{"compound": "rhombohedral Zn3Ga2", "space_group": "R-3m", "method": "GGA-PBEsol", "lowest optical phonon frequency at Γ (imaginary shown as negative) [cm-1]": 55.36}
{"compound": "monoclinic KClO3", "method": "r2SCAN+rVV10", "volume [Å³ per atom]": 16.3, "experiment": "volume 17.05 Å³/atom (diffraction)"}
{"compound": "hexagonal BaAgPb", "space_group": "P-6m2", "method": "r²SCAN", "bulk resistivity at room temperature [micro-ohm cm]": 69.3}
{"compound": "tetragonal NaSrSn2P2", "space_group": "P4mm", "method": "r2SCAN+rVV10", "formation enthalpy [eV atom⁻¹]": -0.50}
{"compound": "tetragonal Ta2RuAl", "space_group": "I4/mmm", "method": "GGA-PBEsol", "volume [Å³ per atom]": 15.8}
{"compound": "O3-type NaCrO2", "system": "u: 7.7, double counting: following, kelvin: 600", "method": "PBEsol+DMFT at 600 K with U = 7.7 eV, paramagnetic", "Eg (DMFT, paramagnetic) [eV]": 2.9, "maximum persistent local magnetic moment along one axis in the paramagnetic state (DMFT) [Bohr magnetons]": 2.9, "largest DMFT instantaneous local moment m_inst along the spin quantisation axis [Bohr magnetons]": 3.07}
{"compound": "monoclinic Tl4(IO3)I3", "space_group": "Cm", "method": "r2SCAN+rVV10", "volume [Å³ per atom]": 29.8}
{"compound": "U2ONS2", "space_group": "P-4m2", "method": "r2SCAN+rVV10", "density [g/cm³]": 9.86, "energy above the lowest-energy combination of other phases [meV/atom]": 6, "E_coh per atom [eV atom⁻¹]": 6.59, "density of states at the Fermi level [per eV per atom]": 0.17}
{"compound": "trigonal Lu2GaAlO6", "space_group": "P31m", "method": "HSE", "calculated smallest direct band-gap energy Eg,dir [eV]": 4.89, "density [g/cm³]": 7.80, "energy above the lowest-energy combination of other phases [meV/atom]": 46}
{"compound": "cubic Cu3VSe4", "space_group": "I-43m", "method": "PET-MAD-S 1.6 (machine-learned potential)", "formation enthalpy [eV atom⁻¹]": -0.07}
{"compound": "orthorhombic Cs2O2", "space_group": "Immm", "method": "r2SCAN+rVV10", "density [g/cm³]": 4.86, "energy above the lowest-energy combination of other phases [meV/atom]": -92, "E_coh per atom [eV atom⁻¹]": 3.04, "experiment": "density 4.74 g/cm³ (powder, X-ray density)"}
{"compound": "tetragonal Li2BaF4", "space_group": "I422", "method": "r²SCAN", "calculated smallest direct band-gap energy Eg,dir [eV]": 7.36}